r2SCAN+rVV10 gives Cu2CrSe4 (I-42m) (at 300 K) a phonon thermal conductivity (κ$_{ph}$) of 4.6 W/mK, a phonon thermal conductivity of the isotopically pure crystal of 4.7 W/mK, a lattice contribution to the thermal conductivity with 100 nm grains of 2.9 W/mK, a phonon thermal diffusivity of 2.6 mm²/s, a C$_{V}$/V of 1.76 MJ/(m³ K) and a heat-capacity-weighted anharmonic phonon linewidth as a percentage of frequency of 1.3.
r2SCAN predicts that AgCd$_{2}$AlS$_{4}$ (I$\bar{4}$2m, No. 121) (temp. 300 K) has a lattice thermal conductivity (κ$_{l}$) along [100] of 2.2 W/mK, a lattice thermal conductivity along the b axis of 2.2 W/mK and a lattice thermal conductivity along [001] of 2.1 W/mK.
r2SCAN gives α-Mg$_{2}$C$_{3}$ (temp. 300 K) a lattice thermal conductivity (κ$_{l}$) along [100] of 33 W/mK, a lattice thermal conductivity along the b axis of 24 W/mK and a lattice thermal conductivity along [001] of 31 W/mK.
r2SCAN gives Ba4InSbO8 (Cmmm) (at 300 K) a lattice thermal conductivity (κ$_{l}$) along [100] of 3.7 W/mK, a lattice thermal conductivity along the b axis of 3.1 W/mK and a lattice thermal conductivity along [001] of 3.6 W/mK.
r2SCAN gives CaTiSiO$_{5}$ (C2/c, No. 15) (temp. 300 K) a lattice thermal conductivity (κ$_{l}$) along [100] of 3.6 W/mK, a lattice thermal conductivity along the b axis of 2.7 W/mK and a lattice thermal conductivity along [001] of 3.5 W/mK. In experiments on CaTiSiO5 (sphene), the thermal conductivity is 2.34 W/(m K).
r2SCAN+U+rVV10 predicts that RbCoCl3 (P63/mmc) (at 300 K) has a lattice thermal conductivity (κ$_{l}$) along [100] of 0.65 W/mK, a lattice thermal conductivity along the b axis of 0.65 W/mK and a lattice thermal conductivity along [001] of 2.6 W/mK.
r2SCAN predicts that Sm2Ta2O7Cl2 (C2/m) (at 300 K) has a phonon thermal conductivity (κ$_{ph}$) of 5.8 W/mK, a phonon thermal conductivity of the isotopically pure crystal of 5.8 W/mK, a lattice contribution to the thermal conductivity with 100 nm grains of 4.2 W/mK, a phonon thermal diffusivity of 2.5 mm²/s, a C$_{V}$/V of 2.31 MJ/(m³ K) and a heat-capacity-weighted anharmonic phonon linewidth as a percentage of frequency of 1.8.
r2SCAN+U predicts that MnAl$_{2}$O$_{4}$ spinel (Fd$\bar{3}$m, No. 227) (temp. 600 K) has a phonon thermal conductivity (κ$_{ph}$) of 8.4 W/mK, a phonon thermal conductivity of the isotopically pure crystal of 8.4 W/mK, a lattice contribution to the thermal conductivity with 100 nm grains of 6.5 W/mK, a phonon thermal diffusivity of 2.2 mm²/s, a C$_{V}$/V of 3.78 MJ/(m³ K) and a heat-capacity-weighted anharmonic phonon linewidth as a percentage of frequency of 2.7.
r2SCAN gives La$_{2}$ZnPdO$_{6}$ (P2$_{1}$/c, No. 14) (temp. 600 K) a lattice thermal conductivity (κ$_{l}$) along [100] of 2.3 W/mK, a lattice thermal conductivity along the b axis of 1.9 W/mK and a lattice thermal conductivity along [001] of 2.4 W/mK.
r2SCAN predicts that ZnGeP$_{2}$ (P$\bar{4}$m2, No. 115) (temp. 600 K) has a lattice thermal conductivity (κ$_{l}$) along [100] of 24 W/mK, a lattice thermal conductivity along the b axis of 24 W/mK and a lattice thermal conductivity along [001] of 20 W/mK.
r2SCAN gives Sr$_{3}$Si$_{2}$B$_{6}$O$_{16}$ (P$\bar{1}$, No. 2) (temp. 300 K) a phonon thermal conductivity (κ$_{ph}$) of 4.8 W/mK, a phonon thermal conductivity of the isotopically pure crystal of 4.8 W/mK, a lattice contribution to the thermal conductivity with 100 nm grains of 3.5 W/mK, a phonon thermal diffusivity of 2.1 mm²/s, a C$_{V}$/V of 2.26 MJ/(m³ K) and a heat-capacity-weighted anharmonic phonon linewidth as a percentage of frequency of 1.3.
r2SCAN predicts that RaAl$_{4}$S$_{7}$ (Pmn2$_{1}$, No. 31) (temp. 600 K) has a lattice thermal conductivity (κ$_{l}$) along [100] of 0.66 W/mK, a lattice thermal conductivity along the b axis of 0.87 W/mK and a lattice thermal conductivity along [001] of 1.1 W/mK.
r2SCAN+rVV10 predicts that ZnIn2Te4 (I-4) (at 300 K) has a phonon thermal conductivity (κ$_{ph}$) of 3.5 W/mK, a phonon thermal conductivity of the isotopically pure crystal of 3.6 W/mK, a lattice contribution to the thermal conductivity with 100 nm grains of 2.1 W/mK, a phonon thermal diffusivity of 2.9 mm²/s, a C$_{V}$/V of 1.20 MJ/(m³ K) and a heat-capacity-weighted anharmonic phonon linewidth as a percentage of frequency of 1.0. Measurements on ZnIn2Te4 (I-4) find a thermal conductivity of 2.1 W/(m K) (300 K).
r2SCAN predicts that AgBS$_{2}$ (R3c, No. 161) (temp. 300 K) has a lattice thermal conductivity (κ$_{l}$) along [100] of 0.50 W/mK and a lattice thermal conductivity along the b axis of 0.50 W/mK.
r2SCAN+U predicts that MgCoTeO$_{6}$ (P$\bar{3}$1c, No. 163) (temp. 600 K) has a phonon thermal conductivity (κ$_{ph}$) of 3.9 W/mK, a phonon thermal conductivity of the isotopically pure crystal of 3.9 W/mK, a lattice contribution to the thermal conductivity with 100 nm grains of 3.2 W/mK, a phonon thermal diffusivity of 1.1 mm²/s, a C$_{V}$/V of 3.57 MJ/(m³ K) and a heat-capacity-weighted anharmonic phonon linewidth as a percentage of frequency of 3.4.
r2SCAN+U gives In$_{3}$CrO$_{6}$ (R$\bar{3}$, No. 148) (temp. 600 K) a lattice thermal conductivity (κ$_{l}$) along [100] of 6.6 W/mK, a lattice thermal conductivity along the b axis of 6.6 W/mK and a lattice thermal conductivity along [001] of 5.6 W/mK.